Compound & Space group & System & Functional & Remark & Volume [Å³/atom] & experiment \\
\hline
TaK3PoSe3 & R3m & - & r2SCAN+rVV10 & - & 34 & - \\
CdHfO3 & R-3 & - & DFT (LDA) & - & 13 & - \\
3C-barium ruthenate & - & - & DFT-HSE06 & doubtful & 13 & BaRuO3 (R-3m): volume = 13.78 Å³/atom (diffraction) \\
Ca3LaV4O12 & Pm & - & r2SCAN+U & - & 11 & - \\
Sc2MgRh & Immm & - & DFT-r2SCAN & - & 20 & - \\
intermetallic V3Zn6Al2Ga & C2/m & at 4 GPa & HISS & - & 13 & - \\
yttrium zirconium antimonide YZrSb2 & C2/m & - & DFT-PBEsol & - & 26 & - \\
niobium tungsten carbide NbWC & P4/nmm & - & rSCAN & - & 13 & - \\
cadmium mercury zinc selenide Cd3HgZn4Se8 & R3m & - & DFT-r2SCAN & - & 26 & - \\
vanadium molybdenum selenide V2MoSe6 & P1 & Cm order & rVV10 & - & 21 & - \\
tin lead selenide Sn4PbSe5 & I4/m & - & DFT-r2SCAN & - & 28 & - \\
cesium titanium fluoride CsTiF5 & Pnma & - & r2SCAN+rVV10 & - & 17 & - \\
scandium indium oxide Sc4In2O9 & P-3c1 & - & DFT-r2SCAN & - & 12 & - \\
intermetallic Ti4MnRu3 & P4/mmm & - & DFT-r2SCAN & - & 14 & - \\
YBr3 & R-3 & - & r2SCAN+D3(BJ) & - & 35 & - \\
intermetallic La8Ru2Ir3 & C2/m & - & DFT-r2SCAN & - & 31 & - \\
rubidium copper silver selenide RbCuAg2Se2 & C2/m & - & DFT-PBEsol & - & 29 & - \\
tetragonal copper cadmium germanium selenide & - & -3% biaxial strain in the (100) plane & DFT-PBEsol & - & 22 & - \\
CaV0.5Sc1.5O4 & P21/c & random substitutional alloy & r2SCAN+U & - & 11 & - \\
TaBF8 & P212121 & - & DFT-r2SCAN & - & 14 & - \\
SnSi3CGe3 & P3m1 & - & SCAN+rVV10 & - & 20 & - \\
C14H4S12 & P-1 & - & r2SCAN+D3(BJ)-ATM & - & 15 & volume = 15.67 Å³/atom (292 K, diffraction) \\
Bi3S4 & R-3m & - & optB88-vdW & - & 27 & - \\
Sc2RuRh & Fm-3m & - & DFT-r2SCAN & - & 16 & - \\